ScAsS<sub>3</sub> in #62 / r2SCAN+rVV10 / volume 22 Å³/atom
C<sub>13</sub>H<sub>20</sub>N<sub>2</sub>O<sub>5</sub> in #15 / r2SCAN+rVV10 / volume 8 Å³/atom
antifluorite Mg<sub>2</sub>Si, +1% biaxial strain parallel to (111) / SevenNet-0 (machine-learned potential) / volume 22 Å³/atom [observed: unstrained Mg2Si (Fm-3m): volume 21.34 Å³/atom (diffraction)]
Rb<sub>3</sub>ZrSe<sub>3</sub> in #12 / r2SCAN+rVV10 / volume 37 Å³/atom
Nb<sub>4</sub>N<sub>2</sub>SnS in #187 / HSE06 / volume 14 Å³/atom
CsRbKNaS2 in Pmm2 / MACE-MPA-0+D3(BJ) (machine-learned potential) / volume 31 Å³/atom
Ti<sub>2</sub>VB<sub>8</sub> in #12 / r2SCAN / volume 8 Å³/atom
Ga<sub>5</sub>Al<sub>4</sub> in #139 / r2SCAN / volume 17 Å³/atom
FeIrO4 in P2/c / r2SCAN+U / volume 10 Å³/atom
Nb10Pb7 in P-31m, -2.4% biaxial strain in the (0001) plane / PBEsol / volume 20 Å³/atom
C<sub>18</sub>H<sub>14</sub>N<sub>2</sub>O<sub>2</sub>S<sub>2</sub> in #14 / r2SCAN+rVV10 / volume 10 Å³/atom [observed: volume 10.31 Å³/atom (296 K, diffraction)]
CaPtIrO<sub>6</sub> in #163 / r2SCAN / volume 13 Å³/atom
VWCN in P3m1 / r2SCAN / volume 10 Å³/atom
La<sub>4</sub>SnAs<sub>2</sub> in #122 / r2SCAN+rVV10 / volume 30 Å³/atom
Ti2AuN in Cmcm / r2SCAN / volume 13 Å³/atom
Sr<sub>2</sub>Ca(BO<sub>3</sub>)<sub>2</sub> in #12 / r2SCAN / volume 13 Å³/atom
Rb<sub>5</sub>AuPoO<sub>2</sub> in #123 / r2SCAN+rVV10 / volume 34 Å³/atom
HfTaSi in #46 / HSE06 / volume 17 Å³/atom
IrCoNi<sub>4</sub>Al<sub>6</sub> in #107 / PET-OMat-S (machine-learned potential) / volume 12 Å³/atom
Pd<sub>3</sub>Pb<sub>2</sub>As in #36 / r2SCAN / volume 20 Å³/atom [observed: volume 19.69 Å³/atom (diffraction)]
BaSbO<sub>3</sub> in #148, -1.5% biaxial strain parallel to (11-20) / r2SCAN / volume 15 Å³/atom
ordered Hg<sub>0.5</sub>Cd<sub>0.5</sub>Te in #55 / HSE06+D3 / volume 32 Å³/atom
AuCdSb in F-43m / r2SCAN / volume 24 Å³/atom
ordered Ta<sub>0.75</sub>Nb<sub>0.25</sub> in #225 / r2SCAN / volume 18 Å³/atom